{"compound": "rhombohedral In4AlAs5", "space_group": "No. 160", "method": "evGW@r²SCAN", "calculated band-gap energy [eV]": 0.84}
{"compound": "shandite-type Rh3Pb2S2", "system": "-0.8% equibiaxial strain in (0001)", "method": "r2SCAN", "calculated band-gap energy [eV]": 0.00}
{"compound": "CdAlBiSe", "space_group": "R3m", "method": "M06-2X", "calculated band-gap energy [eV]": 2.20}
{"compound": "Ba2ZrGeO6", "space_group": "Fm-3m", "method": "DD-PBE0", "calculated band-gap energy [eV]": 6.16}
{"compound": "orthorhombic LaCuZn2Ge", "space_group": "No. 44", "method": "PBEsol", "calculated band-gap energy [eV]": 0.00}
{"compound": "monoclinic Rb3MnSc2S6", "space_group": "No. 12", "method": "HSE06", "calculated band-gap energy [eV]": 1.42}
{"compound": "monoclinic Rb3Ce2ScTe6", "space_group": "No. 12", "method": "HSE06", "calculated band-gap energy [eV]": 2.05}
{"compound": "orthorhombic BaDy2Se4", "space_group": "No. 62", "method": "HSE06", "remark": "4f levels left out", "calculated band-gap energy [eV]": 2.09}
{"compound": "monoclinic PbGe2SeTe2", "space_group": "No. 8", "method": "PBEsol", "calculated band-gap energy [eV]": 0.44}
{"compound": "orthorhombic ThCu2As2", "space_group": "No. 62", "method": "r2SCAN", "calculated band-gap energy [eV]": 0.00}
{"compound": "WCo2Zn", "space_group": "P4/mmm", "system": "-0.8% biaxial strain in the (001) plane", "method": "HISS+SOC", "calculated band-gap energy [eV]": 0.00}
{"compound": "ScAg5As", "space_group": "P4/mmm", "system": "+2% biaxial strain in the (001) plane, other dimensions held", "method": "r2SCAN", "calculated band-gap energy [eV]": 0.00}
{"compound": "monoclinic Y4PbGe7", "space_group": "No. 8", "method": "r2SCAN", "calculated band-gap energy [eV]": 0.00}
{"compound": "triclinic La2Ag5Cl12", "space_group": "No. 2", "method": "r²SCAN+rVV10", "calculated band-gap energy [eV]": 0.00}
{"compound": "tetragonal CaFI", "space_group": "No. 129", "method": "SCAN", "calculated band-gap energy [eV]": 4.70}
{"compound": "trigonal Rb3CaCu2F9", "space_group": "No. 164", "method": "r2SCAN", "calculated band-gap energy [eV]": 0.00}
{"compound": "La2H2ICl3", "space_group": "P3m1", "method": "r²SCAN+rVV10", "calculated band-gap energy [eV]": 3.59}
{"compound": "UTeO5", "space_group": "Pbcm", "method": "HSE06", "calculated band-gap energy [eV]": 3.95}
{"compound": "trigonal Cd3Zn5S4Se4", "space_group": "No. 156", "method": "r²SCAN0", "calculated band-gap energy [eV]": 2.71}
{"compound": "orthorhombic TaCoTe5", "space_group": "No. 63", "method": "r²SCAN+rVV10", "calculated band-gap energy [eV]": 0.00}
{"compound": "CaGaNbO5", "space_group": "C2/c", "method": "HSE06", "calculated band-gap energy [eV]": 4.55}
{"compound": "tetragonal Ni14AlSb", "space_group": "No. 123", "method": "HSE06", "calculated band-gap energy [eV]": 0.00}
{"compound": "monoclinic Ba2Ni3O8", "space_group": "No. 12", "method": "r2SCAN", "calculated band-gap energy [eV]": 0.78}
{"compound": "orthorhombic C4H5N2SCl", "space_group": "No. 63", "method": "HSE06", "calculated band-gap energy [eV]": 2.95}
{"compound": "monoclinic Na2CdGeTe2Se2", "space_group": "No. 5", "system": "in the Ag2CdGeTe2Se2 lattice", "method": "PBE0", "calculated band-gap energy [eV]": 2.40}
{"compound": "MgRhIrAl", "space_group": "F-43m", "method": "r2SCAN", "calculated band-gap energy [eV]": 0.00}
{"compound": "Hf2ZnCd", "space_group": "P4/mmm", "system": "on the lattice of Hf2ZnIn", "method": "HSE06", "calculated band-gap energy [eV]": 0.00}
{"compound": "Cd2SnSiP4", "space_group": "I-4", "method": "PBEsol+D3", "calculated band-gap energy [eV]": 1.25}
{"compound": "1T-SnSe2", "space_group": "No. 164", "method": "HSE06", "calculated band-gap energy [eV]": 1.20, "experimental value": "band gap 0.97 eV (trigonal, indirect)"}
{"compound": "K2PtNp3O12", "space_group": "R-3m", "method": "HSE06", "calculated band-gap energy [eV]": 2.58}
{"compound": "monoclinic AgSbS2", "space_group": "No. 15", "method": "HSE06", "calculated band-gap energy [eV]": 1.06, "experimental value": "AgSbS2 (miargyrite, monoclinic, Cc): band gap 1.72 eV (powder, diffuse reflectance spectroscopy)"}
{"compound": "rhombohedral GaS", "space_group": "No. 160", "system": "+1.5% equibiaxial strain in (0001)", "method": "r²SCAN0", "calculated band-gap energy [eV]": 3.07, "experimental value": "GaS (3-layer polytype, R3m): band gap 2.53 eV (nanostructure, optical)"}